Task: estimate the PET-MAD-S 1.6 (machine-learned potential) result for Ba4ZnCd (P2/m).
Answer: highest zone-center phonon frequency of the computed cell 96.13 cm⁻¹ and mixing energy relative to Ba2Zn and Ba2Cd in the I4/mmm structure 9.395 meV atom⁻¹

Q: What does r²SCAN give for the AgVTeO5(010) surface (P2_1/c, no. 14) (top layer Ag (out of AgO), then O (out of AgO), O, V, O, Te, O and O)?
A: The displacement of surface silver atoms away from the middle of the slab is -0.81 Å.

Task: estimate the r²SCAN result for Sr7Fe2Al2Ti4As2O17 (I4/mmm, no. 139).
Answer: atomic volume 13 Å³ per atom

Task: estimate the HSE06 result for CsMoH2Cl8 (P-1, no. 2).
Answer: calculated energy band gap 1.5 eV

Q: What does r²SCAN give for AlSiCN (P3m1, no. 156) (-2.4% axial strain along [11-20] at fixed cross-section)?
A: The average distance from each atom to its closest neighbor is 1.833 Å, the minimum first-shell distance around Al is 1.879 Å and the maximum first-shell bond length around aluminum is 1.990 Å.

Task: estimate the r²SCAN result for TiNi4Ge (titanium nickel germanide) (C2/m, no. 12).
Answer: number of electrons in occupied 3d states per Ti atom 3.0, occupied Ti 3d band center relative to the Fermi level -2.56 eV, number of electrons in occupied 3d states per Ni atom 8.9, occupied Ni 3d band center relative to the Fermi level -2.06 eV, number of electrons in occupied 4s states per Ge atom 1.4 and occupied Ge 4s band center relative to the Fermi level -10.08 eV

Q: What does r²SCAN give for the interface between Ta2Si and 6H-SiC (000-1)?
A: The interfacial energy is 2.12 J m⁻².

Q: What does PBEsol give for LaTaGe (P4/nmm)?
A: The lowest optical-branch frequency at the BZ center (negative for an imaginary mode) is 81.54 cm⁻¹, the phonon-limited basal-plane resistivity at 300 K is 33.11 uOhm cm, the ρ_c (phonon-limited, 300 K) is 87.50 uOhm cm, the electron-phonon coupling parameter is 0.311 and the electron mean free path λ (300 K) is 5.812 nm.

Q: What does PET-MAD-S 1.6 (machine-learned potential) give for the Ta-W compound TaW7 (I4/mmm, no. 139)?
A: The single-crystal elastic constant C44 is 118.1 GPa, the Poisson's ratio (Hill) is 0.273, the speed of sound (longitudinal, polycrystalline) is 4.482 km s⁻¹, the v_t (polycrystal) is 2.504 km s⁻¹ and the Debye temperature from elastic constants is 328.2 K.

Task: estimate the r²SCAN result for TiFe4Co2Al2Si3 (P-3m1).
Answer: magnetization M 0.0 μ_B/atom

Q: What does vdW-DF-cx give for orthorhombic MgSiN2 (Pna2_1, no. 33) (uniaxial strain ε = -1.2% along [100])?
A: The calculated energy band gap is 4.3 eV.
In experiments on unstrained MgSiN2 (wurtzite-type superstructure, orthorhombic, Pna21), the band gap is 5.6 eV (powder, X-ray absorption and emission spectroscopy).

Task: estimate the HSE06 with spin–orbit coupling result for Hg2CdTe3 (mercury cadmium telluride) (Cc, no. 9).
Answer: undoped Seebeck coefficient along the best-conducting direction at 300 K -247 μV/K, undoped Seebeck coefficient along the best-conducting direction at 600 K -137 μV/K, undoped Seebeck coefficient along the best-conducting direction at 900 K -104 μV/K, zero-doping Seebeck coefficient at 300 K in the second most conductive principal direction -248 μV/K, zero-doping Seebeck coefficient at 600 K in the second most conductive principal direction -136 μV/K and zero-doping Seebeck coefficient at 900 K in the second most conductive principal direction -104 μV/K

Task: estimate the r²SCAN result for SrCo2Si2 (strontium cobalt silicide) (Fddd, no. 70).
Answer: V_zz at the Sr nucleus 5.44 ×10²¹ V/m², asymmetry parameter of the electric field gradient at Sr 0.51, absolute value of the nuclear quadrupole coupling constant of strontium 40.1 MHz, Sr NQR frequency ν_NQR (highest line) 6.54 MHz, V_zz at the Co nucleus 2.92 ×10²¹ V/m² and asymmetry parameter of the electric field gradient at Co 0.49

Task: estimate the PBEsol+DMFT result for Pb2MnWO6 (lead manganese tungsten oxide) (P2_1/c, no. 14) (remark: not the ground state).
Answer: max. long-lived d moment (PM state) 4.783 Bohr magnetons and largest instantaneous d-electron local moment 4.805 Bohr magnetons

Task: estimate the r2SCAN+rVV10 and r2SCAN result for CaAgSb (calcium silver antimonide) (P6_3mc, no. 186).
Answer: dimensionless Fröhlich coupling strength for electrons 0.405, electron polaron stabilization energy 8.3 meV, electron-polaron mass m_pol 0.39 mₑ, Fröhlich coupling constant α for holes 0.329, E_b (hole polaron) 6.8 meV and hole effective mass including the polaron correction 0.35 mₑ

Q: What does r2SCAN+rVV10 with HSE06 band edges give for Ge (110) [Fd-3m] with a CuBr (110) [F-43m] overlayer (remark: not checked against measurements)?
A: The VBM of CuBr relative to Ge is -1.18 eV and the CBM of CuBr relative to Ge is 0.34 eV.
In the lab, the interface of Ge with CuBr shows a valence band offset of 0.7 eV (in size, photoemission) and a conduction band offset of 1.6 eV (CuBr's edge is the higher, photoemission).

Task: estimate the LDA result for the Mn-Co-Pt compound Mn2CoPt9 (P-3m1, no. 164) (remark: not the ground state).
Answer: magnetization M 0.9 μ_B/atom

Task: estimate the HSEsol result for SrSn3Se4 (strontium tin selenide) (R3m, no. 160).
Answer: atomic volume 28 Å³ per atom

Q: What does HSE06 give for Ca(VO)2(PO4)2 (Fdd2, no. 43) (temperature: 600)?
A: The relative contribution of four-phonon processes to the scattering of heat-carrying modes at 600 K, from the Boltzmann transport equation with HSE06 is 28.3 % and the MFP below which phonons contribute 50% of κ_lat at 600 K (HSE06, BTE) is 8.3 nm.

Q: What does PBEsol give for LaCuS2 (P3m1) (at 1 GPa)?
A: The ε(0) is 15.

Task: estimate the PBEsol result for a neutral Nb vacancy (next to 8 Nb) in Nb3V (Fm-3m) (32-atom cell, V-rich).
Answer: formation energy E_f 1.7 eV

Q: What does r²SCAN give for the Hf-Zr-Ir compound HfZr2Ir (I-42m, no. 121)?
A: The ⟨V_Bader⟩(Hf) is 18.2 Å3, the ⟨V_Bader⟩(Zr) is 17.5 Å3 and the ⟨V_Bader⟩(Ir) is 29.2 Å3.

Q: What does r²SCAN give for the La-Y-Ag compound La3YAg2 (Pmc2_1, no. 26)?
A: The unscreened plasma energy of the conduction electrons is 2.36 eV, the smallest principal value of unscreened ħω_p is 1.91 eV, the lowest plasmon energy is 11.04 eV, the −Re(ε)/Im(ε) at a wavelength of 633 nm is 0.38, the solar absorptance α_s (opaque) is 39 % and the VLT (10 nm film) is 27 %.

Q: What does PET-OMAD-S (machine-learned potential) give for K4CdP2 (potassium cadmium phosphide) (R-3m, no. 166)?
A: The B_0 is 16 GPa.

Task: estimate the r²SCAN result for Ca2CoPt4Ge3 (calcium cobalt platinum germanide) (P-4m2, no. 115).
Answer: electronic DOS at the Fermi energy 0.54 per eV per atom

Task: estimate the HSE06 result for fluorine substituting for oxygen in HfZrO4 (hafnium zirconium oxide) (P2_1, no. 4) (position 2a, x/a = 0.43, y/b = 0.14, z/c = 0.37).
Answer: ε(+/0) − E_v 5.23 eV, E_c − ε(+/0) 0.50 eV, ε(0/-) − E_v 5.40 eV and E_c − ε(0/-) 0.34 eV

Q: What does PBEsol give for lead substituting for manganese in orthorhombic LuMnO3 (12.5% Pb substitution)?
A: The net magnetic moment of the simulation cell (spin only) is 27 Bohr magnetons and the highest spin magnetic moment among all atomic sites is 3.338 Bohr magnetons.

Q: What does r2SCAN+DMFT at 600 K with a fixed double counting, paramagnetic, with an assumed rate for phonons give for the Mn-Co-Sn compound Mn2CoSn (Imm2, no. 44)?
A: The electrical resistivity at 600 K from dynamical mean-field theory is 198 uOhm cm and the paramagnetic DMFT Seebeck coefficient at 600 K is 1 μV/K.

Task: estimate the r2SCAN+rVV10 result for SbS2 (P2_1, no. 4).
Answer: hole eff. mass (b direction) 0.39 mₑ, hole band mass in a direction inclined at 7° to [001] 1.1 mₑ and hole effective mass m_h* at 7° from the (100) normal 2.3 mₑ

Q: What does r²SCAN give for YZn12 (I4/mmm)?
A: The electrical resistivity along the a axis at 300 K is 13 uOhm cm and the electrical resistivity along the c axis at 300 K is 7.0 uOhm cm.

Task: estimate the B3LYP result for Be2Mg3Se2Te3 (R3m, no. 160) (+1% equibiaxial strain in (0001)).
Answer: calculated lowest direct band-gap energy E_dir 2.793 eV

Task: estimate the HSE06 result for a gold substitutional paired with a phosphorus substitutional in diamond cubic Si.
Answer: pairing energy (energy released on pairing) for (Au(Si)-P(Si))^+ from Au(Si)^0 + P(Si)^+ 0.54 eV, pairing energy (energy released on pairing) for (Au(Si)-P(Si))^0 from Au(Si)^- + P(Si)^+ 0.94 eV and pairing energy (energy released on pairing) for (Au(Si)-P(Si))^- from Au(Si)^- + P(Si)^+ + e⁻ 1.27 eV